SG4 gives SnSrF₆ (space group R3̄) a cell volume per atom of 21.0 Å3/atom.
r2SCAN predicts that ordered Na₁.₅Li₀.₅SrO₂ (space group Cm) has a cell volume per atom of 14.5 Å3/atom.
r2SCAN predicts that RuTl₆O₆ (space group R3̄) has a cell volume per atom of 18.2 Å3/atom.
HSE06 gives V₄NbSc (space group F4̄3m) a cell volume per atom of 15.7 Å3/atom.
r2SCAN gives InAgZr₆ (space group I4̄m2) a cell volume per atom of 21.8 Å3/atom.
optB86b-vdW gives Pt2Mo-type VNi2 (space group Immm) a cell volume per atom of 11.2 Å3/atom. When it is measured, the volume is 11.57 Å³/atom (diffraction).
PBEsol predicts that Ga2Se3 (space group R-3c) has a cell volume per atom of 21.2 Å3/atom. In experiments on Ga2Se3 (Cc), the volume is 24.56 Å³/atom (diffraction).
r2SCAN+U predicts that AgFeS₂O₈ (space group C2/m) has a cell volume per atom of 12.8 Å3/atom.
r2SCAN gives CuCsF₆ (space group R3̄m) a cell volume per atom of 16.9 Å3/atom.
r2SCAN predicts that Sn₃InMg₅ (space group P6₃/mcm) has a cell volume per atom of 23.2 Å3/atom.
mBEEF gives SnHfO₄ (space group Pmmm) a cell volume per atom of 12.3 Å3/atom.
r2SCAN predicts that GeW₂O₆ (space group P4₂/mnm) has a cell volume per atom of 10.5 Å3/atom.
PET-OMat-S (machine-learned potential) gives Ga₂Ni₃W (space group P4/mmm) a cell volume per atom of 12.7 Å3/atom.
r2SCAN+U gives CoNiY₂O₆ (space group P2₁/c) a cell volume per atom of 10.7 Å3/atom.
r2SCAN+rVV10 gives PmBr₂Cl (space group Cmcm) a cell volume per atom of 28.3 Å3/atom.
r2SCAN gives AuAg₅Se₃ (space group P1̄) a cell volume per atom of 21.7 Å3/atom.
r2SCAN gives Cu3Au-type Cu₃Pt a cell volume per atom of 12.5 Å3/atom.
r2SCAN predicts that Ga₃Zn₅Ba₂ (space group P4̄m2) has a cell volume per atom of 21.9 Å3/atom.
PET-OMat-S (machine-learned potential) predicts that PtNp (space group Cmcm) (+2% isotropic strain within the (001) plane) has a cell volume per atom of 22.8 Å3/atom.
r2SCAN gives orthorhombic lanthanum lutetium oxide (+1% uniaxial deformation along [100]) a cell volume per atom of 14.7 Å3/atom.
r2SCAN gives Hf₃Fe₂Si₄ (space group C2/m) a cell volume per atom of 14.9 Å3/atom.
PBEsol gives PbSnSSe (space group Cm) a cell volume per atom of 26.0 Å3/atom.
LDA predicts that Li₅HF₄ (space group R3̄m) (+4.5% isotropic strain within the (0001) plane) has a cell volume per atom of 8.2 Å3/atom.
r2SCAN0 predicts that antifluorite K2O (space group Fm-3m) has a cell volume per atom of 21.1 Å3/atom. In the lab, K2O (Fm-3m) shows a volume of 22.22 Å³/atom (diffraction).